Simulation summary

According to r2SCAN, L21 Rh₂MnSb has a formation energy per atom of -0.47 eV atom⁻¹. According to r2SCAN, Na2AcOsO6 (space group P21/c) has a μ_0M_s of 0.084 T and a spin polarization at the Fermi level of 97 %. According to HSE06+SOC, orthorhombic Bi2 S1 Sr4 (space group No. 64) has a relaxation-time-normalized electrical conductivity of the undoped crystal parallel to the c axis at room temperature of 3.4e-06 ×10¹⁸ per Ω m s, a relaxation-time-normalized electrical conductivity of the undoped crystal parallel to the c axis at 600 K of 0.0049 ×10¹⁸ per Ω m s and a relaxation-time-normalized electrical conductivity of the undoped crystal parallel to the c axis at 900 K of 0.073 ×10¹⁸ per Ω m s. According to r2SCAN, tetragonal Hf1 Ni1 P2 (space group No. 129) has a density of states at the Fermi energy of 0.30 per eV per atom. At the r2SCAN level, orthorhombic As2 Ni5 Y1 (space group No. 71) shows a Vzz at the Y nucleus of 4.25 ×10²¹ V/m², a η of the EFG at Y of 0.17, a Vzz at the As nucleus of 4.54 ×10²¹ V/m², a η of the EFG at As of 0.32, an unsigned quadrupole coupling constant (QCC) of As of 34.1 MHz and a maximum arsenic nuclear quadrupole resonance (NQR) frequency of 17.4 MHz. At the r2SCAN level, monoclinic Pd2 Se3 (space group No. 12) shows a mean Bader charge on palladium atoms of 0.24 e and a mean Bader charge on selenium atoms of -0.16 e. According to HSE06, Tl substituting for In (site 2 of 3) in Hf6In5Sb (space group Cmmm) (1 in 15) (remark: doubtful: it includes the strain energy of another functional's geometry) has a substitution energy of 0.54 eV. At the r2SCAN+rVV10 level, monoclinic Ba3 P4 Si2 (space group No. 15) shows a constant-volume specific heat capacity at 298 K of 0.342 kJ/(kg K). At the r2SCAN+rVV10 with HSE06 band edges level, the VN (100)/InSb (100) contact (remark: this method failed a lab check: a barrier's change between two metals on one substrate) shows a barrier height ΦBn of -0.17 eV and a barrier height ΦBp of 0.26 eV. At the r2SCAN level, tetragonal Ge1 O1 Sc1 (space group No. 129) shows a Sc 3d partial density of states at the Fermi level per eV per Sc atom of 0.13, a Ge 4s partial density of states at the Fermi level per eV per Ge atom of 0.046, a Ge 4p partial density of states at the Fermi level per eV per Ge atom of 0.32 and an O 2p partial density of states at the Fermi level per eV per O atom of 0.017. At the r2SCAN+U level, trigonal Fe2 O9 Pd1 Sr3 (space group No. 164) shows an average Bader volume per Sr atom of 15.3 Å3, an average Bader volume per Fe atom of 6.7 Å3, an average Bader volume per Pd atom of 10.2 Å3 and an average Bader volume per O atom of 11.8 Å3. At the MACE-MPA-0+D3(BJ) (machine-learned potential) level, trigonal Mg1 Te1 (space group No. 164) shows a volume per atom of 32.2 Å³/atom. In the lab, Mg1 Te1 (P63mc) shows a volume of 32.42 Å³/atom (diffraction). At the r2SCAN level, trigonal Ru1 V2 (space group No. 164) shows a computed band gap Eg of 0.00 eV. At the r2SCAN level, orthorhombic B1 Co1 (space group No. 62) shows a computed band gap Eg of 0.00 eV. Experiment gives it a band gap of 0 eV (a metal, no gap). At the r2SCAN level, CsCe2(PO4)3 (space group R-3c) shows an energy above the convex hull of 0.0 meV atom⁻¹, a cohesive energy per atom of 5.85 eV atom⁻¹ and a ρ of 3.76 g cm⁻³. At the r2SCAN level, tetragonal Ag3 Pd4 Sc1 (space group No. 139) shows an unsigned quadrupole coupling constant (QCC) of Pd of 100 MHz and a maximum palladium nuclear quadrupole resonance (NQR) frequency of 29.1 MHz. At the r2SCAN level, cubic Al1 Fe7 (space group No. 229) shows a formation energy per atom of -0.10 eV atom⁻¹. At the r2SCAN+U level, tetragonal Ni1 O6 V2 (space group No. 136) (remark: has imaginary modes; without LO-TO splitting) shows a maximum zone-center phonon frequency (no LO-TO splitting) of 844 cm-1. At the r2SCAN level, orthorhombic As7 Nd8 O32 Si1 (space group No. 23) (remark: 4f moments left out; the magnetic order is undecided) shows a highest magnetic moment on any atom of 0.18 μ_B, a μ_0M_s of 0.02 T and a lowest energy among non-FM spin configurations, referenced to FM of 0.0 meV per magnetic atom. At the r2SCAN level, Y3Pd2Ag3 (space group P-62m) shows a compression modulus of 82 GPa. At the r2SCAN+rVV10 level, triclinic ordered InTe₀.₅S₂.₅ (space group No. 1) shows a volume per atom of 27.6 Å³/atom. At the r2SCAN level, orthorhombic Sn1 Te3 Zr1(103) surface (space group No. 62) shows a surface energy σ of 0.09 J m-2. According to r2SCAN+U+rVV10, trigonal Mg2 Mn1 O6 Sn1 (space group No. 163) has a volume per atom of 10.5 Å³/atom. According to HSE06, a substitutional Cd impurity at the Cu site (site 1 of 2) in kesterite Cu₂ZnSnSe₄ (Cd doping level: 10%) has a computed largest energy gap near the Fermi level of 0.598 eV and a computed HOMO-LUMO gap of 0.000 eV. In the lab, undoped Cu2ZnSnSe4 (kesterite, I-4) shows a band gap of 1.05 eV (300 K, direct).